{"compound": "BaHfN2O8", "space_group": "P-3m1, no. 164", "method": "MACE-MPA-0+D3(BJ) (machine-learned potential)", "formation enthalpy [eV/atom]": -1.5}
{"compound": "Na2SrThBr8", "space_group": "P2/m, no. 10", "method": "r2SCAN+rVV10", "formation enthalpy [eV/atom]": -2.0}
{"compound": "MgSb2Te4", "space_group": "R-3m", "method": "DFT (r2SCAN)", "formation enthalpy [eV/atom]": -0.4}
{"compound": "BaLu2CuO5", "space_group": "Pnma, no. 62", "method": "r2SCAN+U", "formation enthalpy [eV/atom]": -3.1}
{"compound": "NaCeIn2Cl6", "space_group": "C2/m, no. 12", "method": "r2SCAN+U", "formation enthalpy [eV/atom]": -1.9}
{"compound": "cubic Laves phase ZrCo2", "observed": "formation enthalpy = -107 kJ/mol (298 K, direct synthesis calorimetry)", "method": "HSEsol", "formation enthalpy [eV/atom]": -0.1}
{"compound": "KLaS4", "space_group": "P4/nbm", "method": "r2SCAN+rVV10", "formation enthalpy [eV/atom]": -1.5}
{"compound": "La12ScIn3", "space_group": "P4/mmm, no. 123", "method": "DFT (r2SCAN)", "formation enthalpy [eV/atom]": -0.3}
{"compound": "Sc5RhAl4", "space_group": "P4/mmm", "method": "DFT (r2SCAN)", "formation enthalpy [eV/atom]": -0.6}
{"compound": "TaGeAs", "space_group": "I4mm", "method": "DFT (LDA)", "formation enthalpy [eV/atom]": -0.3}
{"compound": "SrLaTa2O3N3", "space_group": "P1, no. 1", "method": "DFT (r2SCAN)", "formation enthalpy [eV/atom]": -2.4}
{"compound": "Cu7Pb", "space_group": "Fm-3m, no. 225", "method": "PET-OMAD-S (machine-learned potential)", "formation enthalpy [eV/atom]": 0.2}